First-principles data

Within r2SCAN+rVV10 with HSE06 band edges, Vac_{Ba} in monoclinic barium diselenide (C2/c, no. 15) (Δμ at the growth limit of lowest defect ΔH_f) (remark: further charges may be stable) is found to have an E_form at the VBM (q = +2) of 1.61 eV, an E_form at the VBM (q = +1) of 1.67 eV, an E_form at the VBM (q = 0) of 2.19 eV, an E_form at the VBM (q = -1) of 2.82 eV and an E_form at the VBM (q = -2) of 3.78 eV.
Positive charge carriers (holes) in alpha-BiSeO3Cl was studied in HSE06 + SOC (remark: The holes are so heavy that they may hop rather than move in bands, which the calculation assumes), where its maximum S²σ/τ at 300 K equals 6.9 ×10¹⁰ W/(m K² s), its maximum S²σ/τ at 600 K equals 9.4 ×10¹⁰ W/(m K² s) and its maximum S²σ/τ at 900 K equals 10 ×10¹⁰ W/(m K² s).
Experimentally, Mo5UO16 (P2) has a volume of 13.36 Å³/atom (293 K, diffraction). Within r2SCAN+U, monoclinic Mo5UO16 (P2, no. 3) is found to have a V/N of 13.3 Å³ per atom.
AgZrSi2O7 (C2) was studied in r2SCAN meta-GGA, where its F_vib(50 K) equals 82 meV/atom, its F_vib(100 K) equals 80 meV/atom, its F_vib(200 K) equals 71 meV/atom, its F_vib(298 K) equals 55 meV/atom, its F_vib(600 K) equals -26 meV/atom and its F_vib(1000 K) equals -186 meV/atom.
monoclinic ordered Ba0.25Sr0.5Ca0.25Te (P2/m, no. 10) was studied in r2SCAN+rVV10, where its highest phonon frequency ω_max equals 185 cm⁻¹, its highest long-wavelength LO phonon frequency ω_LO equals 185 cm⁻¹, its average phonon frequency equals 98 cm⁻¹, its Debye temperature from the mean phonon frequency equals 189 K, its widest gap in the phonon density of states equals 0 cm⁻¹ and its zero-point energy correction equals 18.3 meV/atom.
Experimentally, Ta2O5 (phase not stated) has a shear modulus of 58 GPa (effective C44 of textured sputtered film, surface acoustic waves), a Young's modulus of 140 GPa (deposited film), a Poisson's ratio of 0.23 (deposited film), a longitudinal speed of sound of 4.8 km/s (textured polycrystalline sputtered film) and a transverse speed of sound of 2.6 km/s (textured polycrystalline sputtered film). Ta2O5 (C2/m) was studied in MACE-MPA-0 (machine-learned potential), where its VRH shear modulus G equals 25.40 GPa, its modulus of elasticity (Hill average) equals 67.99 GPa, its Poisson's ratio (Voigt–Reuss–Hill average) equals 0.339, its longitudinal wave velocity of the polycrystalline aggregate equals 4.324 km/s, its S-wave velocity of the polycrystalline material equals 2.136 km/s and its elastic Debye temperature θ_D equals 268.3 K.
Within r2SCAN meta-GGA, orthorhombic Al2Zn10Y (Fmmm, no. 69) is found to have an avg. Bader charge (Y) of 1.59 e, an avg. Bader charge (Zn) of -0.31 e and an avg. Bader charge (Al) of 0.75 e.
orthorhombic ordered Ge0.2Si0.8C (Imm2, no. 44) was studied in DFT-LDA (remark: doubtful), where its average electron effective mass equals 0.30 m₀.
sulvanite NbCu3Te4 (temperature: 600, bands: hse06, carriers: electrons, doping: 19) was studied in strained cells' levels (r2SCAN, without spin-orbit coupling), where its electron deformation potential equals 1.9 eV.
NaLiMoBr6 (P-31c) was studied in r2SCAN+U+rVV10, where its site-projected magnetic moment of Mo equals 1.69 μB.
Within r2SCAN meta-GGA, Hf2GaN (P63/mmc) is found to have a calculated density of 11.90 g/cm^3, a formation energy with respect to competing phases of 46 meV/atom, an atomization energy per atom of 6.30 eV/atom and an electronic DOS g(E_F) of 0.29 per eV per atom.
Within DFT (PBEsol), orthorhombic titanium orthosilicate (Cmmm, no. 65) (remark: doubtful) is found to have a lowest optical phonon frequency at Γ (imaginary shown as negative) of 91.56 cm⁻¹, a ⟨ε_∞⟩ of 5.741 and a direction-averaged n(0) of 2.396.
orthorhombic ordered Hg0.5Cd0.5Se (Pmn21, no. 31) was studied in HSE06 + SOC, where its conductivity-to-relaxation-time ratio (undoped, c direction, 300 K) equals 1.9e-05 ×10¹⁸ per Ω m s, its conductivity-to-relaxation-time ratio (undoped, c direction, 600 K) equals 0.014 ×10¹⁸ per Ω m s and its conductivity-to-relaxation-time ratio (undoped, c direction, 900 K) equals 0.16 ×10¹⁸ per Ω m s.
Within r2SCAN meta-GGA, monoclinic Sr2SiS8O28 (P21/c, no. 14) is found to have an electron effective mass m_n* (density of states) of 0.76 m₀, a N_c at 300 K of 1.7e+19 cm^-3, a ΔE to next CB of 0.35 eV, a hole effective mass m_p* of 13 m₀, a hole DOS effective mass of 13 m₀ and an effective density of states for holes at T = 300 K of 1.2e+21 cm^-3.
Vac_{P} in tetragonal magnesium germanium phosphide (I-42d, no. 122) (Δμ at the growth limit of lowest defect ΔH_f) was studied in r2SCAN with HSE06 band edges (remark: further charges may be stable), where its ΔH_f (E_F = E_VBM + E_g/2) equals 2.23 eV.
Conduction electrons in tetragonal CrZnMg2N4 (I-42m, no. 121) was studied in HSE06 + SOC, where its Seebeck coefficient S at T = 900 K and doping concentration 1e+18 cm⁻³ equals -660 μV/K, its Seebeck coefficient S at T = 900 K and doping concentration 1e+19 cm⁻³ equals -462 μV/K, its Seebeck coefficient S at T = 900 K and doping concentration 1e+20 cm⁻³ equals -269 μV/K and its Seebeck coefficient S at T = 900 K and doping concentration 1e+21 cm⁻³ equals -106 μV/K.
Within r2SCAN meta-GGA, orthorhombic MnErGe (Pnma, no. 62) is found to have an incompressibility of 86 GPa.
Within r2SCAN+rVV10, monoclinic UBr2F2 (C2/m, no. 12) is found to have an average electron effective mass of 15.00 m₀.
Within r2SCAN meta-GGA, orthorhombic SnInPd2 (Pmmn, no. 59) is found to have an ω_p of 6.80 eV, a v_F,rms of 8.76 ×10⁵ m/s, an electrical resistivity times electron MFP of 10.2 ×10⁻¹⁶ Ω m², an ω_p,min of 5.13 eV, an ω_p,max of 7.87 eV and a ρ_0λ along the best axis of 7.67 ×10⁻¹⁶ Ω m².
Within r2SCAN meta-GGA, LaAg2F11 (Ibam) is found to have an avg. Bader charge (Ag) of 1.66 e, an avg. Bader charge (La) of 2.46 e and an avg. Bader charge (F) of -0.52 e.
tetragonal InSr4S5 (I4, no. 79) was studied in r2SCAN+rVV10, where its small-sphere absorption in water over the 400–700 nm range equals 5.4 μm²/μm³ and its small-sphere absorption in water over the 700–1350 nm range equals 1.3 μm²/μm³.
rhombohedral PbZrMg2O6 (R3, no. 146) was studied in TPSS, where its V/N equals 12.0 Å³ per atom.
Within DFT (PBEsol), tetragonal Sn2AgMgSr (I-4m2, no. 119) (ε_[001] = +1.5%, uniaxial) is found to have a lowest optical phonon frequency at Γ (imaginary shown as negative) of 42.35 cm⁻¹.
rhombohedral Zr5Hf2B4N4 (R3m, no. 160) was studied in r2SCAN meta-GGA, where its V/N equals 12.1 Å³ per atom.